{"compound": "MgTiO3", "space_group": "Cmcm", "method": "MACE-MPA-0 (machine-learned potential)", "volume [Å³/atom]": 9.9, "measured": "MgTiO3 (R-3): volume = 10.25 Å³/atom (diffraction)"}